Task: estimate the r2SCAN+rVV10 result for BaSn₂S₅ in Pccn.
Answer: unit cell dimension a 6.673 angstrom, unit-cell parameter b 10.693 angstrom and cell parameter along the c axis 11.352 angstrom
Experimentally, it has a = 6.674, b = 10.607, c = 11.394 Å (293 K, diffraction, on the paper's own axes).

Q: What does r²SCAN give for a Si_{Ga} center in TlGaF₆ in R3̄ (1 out of 4)?
A: The unit cell dimension a is 5.108 angstrom, the cell parameter along the c axis is 14.15 angstrom, the average distance from the dopant site to its 6 nearest neighbors is 1.697 angstrom and the relative change in volume per atom is 0.038 %.

Task: estimate the r²SCAN result for L10 MnAl.
Answer: unit cell dimension a 2.719 angstrom and cell parameter along the c axis 3.623 angstrom
When MnAl (P4/mmm) is measured, a = 2.773, c = 3.608 Å (powder, synchrotron X-ray diffraction).

Task: estimate the optB86b-vdW result for spinel HgCr₂Se₄.
Answer: unit cell dimension a 10.810 angstrom
Experimentally, it has a = 10.725 Å (spinel).

Q: What does r²SCAN give for Co substituting for Ga in Rb3GaF6 in P-1 (1 in 4)?
A: The unit cell dimension a is 6.248 angstrom, the unit-cell parameter b is 6.246 angstrom, the cell parameter along the c axis is 6.429 angstrom, the average distance from the dopant site to its 6 nearest neighbors is 1.923 angstrom and the relative change in volume per atom is 0.158 %.

Task: estimate the GGA-PBEsol result for SnSeTe in C2/m.
Answer: unit cell dimension a 13.07 angstrom, unit-cell parameter b 4.061 angstrom, cell parameter along the c axis 7.087 angstrom, density 6.575 g cm⁻³, average distance from each atom to its closest neighbor 2.848 angstrom and interaxial angle β in the conventional cell 119.2 °

Q: What does r²SCAN give for Ca₃W₂N₆ in I4/mmm ((001) biaxial strain, ε = -2.4%)?
A: The unit cell dimension a is 3.792 angstrom, the cell parameter along the c axis is 20.07 angstrom, the density is 6.583 g cm⁻³, the average distance from each atom to its closest neighbor is 2.037 angstrom, the minimum distance from W to its nearest neighbors is 1.824 angstrom and the longest W bond length in the first coordination shell is 1.949 angstrom.

Task: estimate the r²SCAN result for ordered Ga₀.₄Al₀.₆P in Cm.
Answer: unit cell dimension a 12.81 angstrom, unit-cell parameter b 3.866 angstrom, cell parameter along the c axis 9.461 angstrom, density 3.056 g cm⁻³, average distance from each atom to its closest neighbor 2.365 angstrom and interaxial angle β in the conventional cell 119.5 °

Q: What does rev-vdW-DF2 give for In3GaTeSe3 in Cm?
A: The unit cell dimension a is 7.047 angstrom, the unit-cell parameter b is 4.070 angstrom, the cell parameter along the c axis is 16.90 angstrom, the density is 5.388 g cm⁻³, the average distance from each atom to its closest neighbor is 2.679 angstrom and the average distance from In to its 4 nearest neighbors is 2.728 angstrom.

Task: estimate the GGA-PBEsol result for BaMoF₆ in R3̄.
Answer: unit cell dimension a 6.364 angstrom, cell parameter along the c axis 15.63 angstrom, density 3.155 g cm⁻³, average distance from each atom to its closest neighbor 2.032 angstrom, minimum distance from F to its nearest neighbors 1.957 angstrom and longest F bond length in the first coordination shell 1.957 angstrom

Task: estimate the GGA-PBEsol result for ordered GeS₀.₅Te₀.₅ in R3m ((0001) biaxial strain, ε = -0.75%).
Answer: unit cell dimension a 3.940 angstrom, cell parameter along the c axis 19.86 angstrom, density 5.690 g cm⁻³, average distance from each atom to its closest neighbor 2.694 angstrom, minimum distance from Te to its nearest neighbors 2.799 angstrom and longest Te bond length in the first coordination shell 3.047 angstrom

Q: What does r2SCAN+D3 give for Dy₂O₃ in Ia3̄?
A: The unit cell dimension a is 10.569 angstrom.
In the lab, it shows a = 10.65 Å (D5_3 (bixbyite type), diffraction).